Calculated properties

r2SCAN meta-GGA run on MgPtPuO6 [P-31c] finished: mean atomic volume = 11.9 A^3/atom
r2SCAN+rVV10 run on ScTeI7 [P-1, #2] finished: mean atomic volume = 40.2 A^3/atom
rVV10 run on C10H5FN2 [P-1, #2] finished: mean atomic volume = 11.0 A^3/atom [measured: volume 11.77 Å³/atom (293 K, diffraction)]
r2SCAN+U run on CaFe5O7 [Cmcm, #63] finished: mean atomic volume = 10.7 A^3/atom [measured: volume 10.59 Å³/atom (diffraction)]
r2SCAN meta-GGA run on Mo2CoB2 [Immm, #71] finished: mean atomic volume = 10.1 A^3/atom
PET-OMAD-S (machine-learned potential) run on TiSiO4 [I41/amd, #141] finished: mean atomic volume = 9.7 A^3/atom
r2SCAN meta-GGA run on TiCu2 [Cmcm, #63], +0.75% uniaxial strain along [001] finished: mean atomic volume = 13.1 A^3/atom
MS2 run on CaMgGa3 [I-4m2, #119] finished: mean atomic volume = 20.5 A^3/atom
r2SCAN meta-GGA run on CoCu2Sb8 [P-1, #2] finished: mean atomic volume = 24.6 A^3/atom
optB88-vdW+U run on L21 GdPd2In, +2% biaxial strain in the (001) plane finished: mean atomic volume = 20.3 A^3/atom [measured: unstrained GdPd2In (Fm-3m): volume 19.27 Å³/atom (diffraction)]
r2SCAN meta-GGA run on Ra2EuRhO6 [Fm-3m, #225] finished: mean atomic volume = 15.3 A^3/atom
rev-vdW-DF2 run on Hf4O4TeS3 [I4mm, #107], I4mm order with 57% unlike pairs finished: mean atomic volume = 16.5 A^3/atom
r2SCAN meta-GGA run on SrThN2 [R-3m, #166] finished: mean atomic volume = 18.3 A^3/atom
PBE0 run on SrAcGaTiO6 [P21/m, #11] finished: mean atomic volume = 12.0 A^3/atom
r2SCAN meta-GGA run on Fe2RhSn [F-43m] finished: mean atomic volume = 14.4 A^3/atom
r2SCAN+rVV10 run on La2NI3 [C2/m, #12] finished: mean atomic volume = 33.8 A^3/atom